Simulation summary

Ba2ScAlSe5 [Cmc21] by r2SCAN+rVV10 → bulk over shear modulus 1.89, longitudinal sound speed 3.87 km/s, transverse sound speed 2.15 km/s, mean sound speed 2.40 km/s, Debye temperature 235 K, minimum lattice thermal conductivity 0.49 W/(m K)
chalcopyrite CuInSe2 [I-42d], +1.6% uniaxial strain along [110] by r2SCAN0 → calculated smallest direct gap 1.595 eV; vs experiment: unstrained CuInSe2 (I-42d): band gap 1.0 eV
rhombohedral Y$_{3}$HfRu$_{4}$ [R$\bar{3}$m] by DFT-r2SCAN → states at the Fermi level 0.54 per eV per atom
orthorhombic NbPtGe [Pnma], neutral vacant niobium site (Va$_\text{Nb}$), niobium chemical potential at its upper limit by DFT-PBEsol → formation energy 1.01 eV
cristobalite-type boron arsenate, (112) surface, outermost layer O, subsurface 2 O, from the bulk band edges by DFT-HSE06 → surface ionization energy 11.14 eV
orthorhombic InGa$_{2}$P$_{2}$Sb [Imm2], uniaxially strained by -0.75% along [010] by DFT-HSE06 (remark: without LO-TO splitting) → highest zone-center phonon frequency 342 cm-1
rhombohedral Ti$_{4}$FeC$_{2}$N$_{3}$ [R3m] by PET-OMat-S (machine-learned potential) → volume 9.4 Å³/atom
hexagonal Sr$_{5}$Bi$_{3}$ [P6$_{3}$/mcm], potassium-on-strontium substitution (K$_\text{Sr}$) (14-fold site), 1 out of 20 by HISS (remark: doubtful: a missing or small moment may come from starting with too little spin, or none) → density of states within about 0.4 eV of the Fermi level 0.223 states/eV per atom
cubic Na$_{4}$Al$_{3}$Ge$_{3}$O$_{12}$I [P$\bar{4}$3n] by DFT-r2SCAN → bulk over shear modulus 2.32, longitudinal sound speed 5.46 km/s, transverse sound speed 2.86 km/s, mean sound speed 3.20 km/s, Debye temperature 372 K, minimum lattice thermal conductivity 0.95 W/(m K)
La8Ru3Ir [Cm] by DFT-r2SCAN → formation energy -0.32 eV/atom
Sr3CaZn2 [P4mm] by DFT-r2SCAN (remark: metallic, and in good metals electrons carry most of the heat) → electronic thermal conductivity by Wiedemann Franz at 300 K 27 W/(m K), bulk over shear modulus 1.46, longitudinal sound speed 3.46 km/s, transverse sound speed 2.07 km/s, mean sound speed 2.29 km/s, Debye temperature 207 K, minimum lattice thermal conductivity 0.39 W/(m K)
hexagonal TiMnAs [P$\bar{6}$2m] by DFT-r2SCAN → resistivity times mean free path along worst axis 24.2 ×10⁻¹⁶ Ω m², spin polarisation of current -37 %
trigonal HfSeTe [P3m1], at 3 GPa by optB88-vdW → lowest optical phonon at the zone centre (negative if imaginary) 95.63 cm⁻¹
triclinic C$_{8}$H$_{10}$MnN$_{12}$ [P$\bar{1}$] by r2SCAN+rVV10 → isochoric specific heat at 298 K 1.01 J/(g K)
KLiRu2O8 [C2/m] by DFT-r2SCAN → formation energy -1.18 eV/atom
orthorhombic PtZn$_{2}$ [Cmcm] by DFT-r2SCAN → elastic constant (C11) 283 GPa, elastic constant (C12) 107 GPa, elastic constant (C13) 102 GPa, elastic constant (C22) 242 GPa, elastic constant (C23) 135 GPa, elastic constant (C33) 271 GPa
MgTi5Pd6 [Immm] by DFT-r2SCAN → states at the Fermi level 0.77 per eV per atom
monoclinic MnNbS$_{5}$ [P2$_{1}$/m] by r2SCAN+rVV10 → largest spin moment within a sphere 3.20 μB
tetragonal TiAlSe [P4/nmm] by DFT-HSE06 → formation energy -0.70 eV/atom
tetragonal Y$_{2}$TaNbGe$_{2}$ [P$\bar{4}$m2] by DFT-r2SCAN → resistivity times mean free path along worst axis 56.7 ×10⁻¹⁶ Ω m², spin polarisation of current 30 %
hexagonal ReB2 [P63/mmc] by DFT-r2SCAN → interband ε2 (3 eV) 15, interband ε2 (5 eV) 15
rhombohedral ReC$_{2}$O$_{2}$I$_{2}$ [R$\bar{3}$] by r2SCAN+rVV10 → electron mass (in the ab plane) 2.3 m_e
tetragonal AgCuSc$_{2}$S$_{4}$ [I$\bar{4}$2m] by DFT-PBEsol → bulk modulus 72 GPa
P63/mmc MnTe(0001) on Fm-3m Mg2Sn(111) by r2SCAN+rVV10 → work of separation 0.42 J/m², shortest distance across 2.94 Å, interface dipole 1.13 eV
rhombohedral LaAlO3 [R-3c] by r2SCAN+D4 → static dielectric constant 26.2; vs experiment: static permittivity 26.4 (perovskite, single crystal, capacitance)
SrCaAl2O5 [Cm] by DFT-r2SCAN (remark: doubtful: it includes the strain energy of another functional's geometry) → formation energy -3.29 eV/atom
rock-salt lanthanum phosphide, phosphorus self-interstitial (P$_\text{i}$), in the growth regime where the defect forms most readily by r2SCAN+rVV10 with HSE06 band edges (remark: further charges may be stable) → formation energy with Fermi level at valence band top (charge +3) 1.27 eV, formation energy with Fermi level at valence band top (charge +2) 1.39 eV, formation energy with Fermi level at valence band top (charge +1) 1.51 eV, formation energy with Fermi level at valence band top (charge 0) 1.64 eV
monoclinic CsScP$_{2}$Se$_{4}$S$_{3}$ [C2] by r2SCAN+rVV10 → mean Bader basin volume (Cs) 38.2 Å³, mean Bader basin volume (Sc) 10.7 Å³, mean Bader basin volume (P) 12.7 Å³, mean Bader basin volume (Se) 34.5 Å³, mean Bader basin volume (S) 30.1 Å³
monoclinic NiIr$_{3}$O$_{6}$ [P2/m] by DFT-r2SCAN → sizes of spin moments (with spin-orbit coupling, Ni) 1.57 μB, net spin moment (with spin-orbit coupling) 1.66 μB per formula unit
orthorhombic MgIr$_{3}$ [Imm2], (001) biaxial strain, ε = -1.5% by DFT-PBEsol → lowest optical phonon at the zone centre (negative if imaginary) 123.6 cm⁻¹
high-temperature yttrium borohydride, vacant hydrogen site (Va$_\text{H}$), host decomposition products as atomic reservoirs by r2SCAN with HSE06 band edges → formation energy with Fermi level at valence band top (charge +1) -2.20 eV, formation energy with Fermi level at valence band top (charge 0) 1.64 eV, formation energy with Fermi level at valence band top (charge -1) 7.03 eV
monoclinic Pb$_{2}$PdCl$_{6}$ [P2$_{1}$/c] by r2SCAN+rVV10 → elastic constant (C44) 20.0 GPa, elastic constant (C55) 14.8 GPa, elastic constant (C66) 17.6 GPa, elastic constant (C15) -4.5 GPa, elastic constant (C25) 2.9 GPa, elastic constant (C35) 0.8 GPa